The measured electron affinity of fluorine (F) is 3.40 eV.

Neon (Ne) has no positive electron affinity: its atomic anion is unbound.

The measured electron affinity of sodium (Na) is 0.55 eV.

Magnesium (Mg) has no positive electron affinity: its atomic anion is unbound.

What is the electron affinity of aluminum (Al)? It is 0.43 eV.

For silicon (Si), the electron affinity is 1.39 eV.

Tables give the electron affinity of phosphorus (P) as 0.75 eV.

The electron affinity of sulfur (S) is 2.08 eV.

Chlorine (Cl)'s electron affinity is 3.61 eV.

Argon (Ar) has no positive electron affinity: its atomic anion is unbound.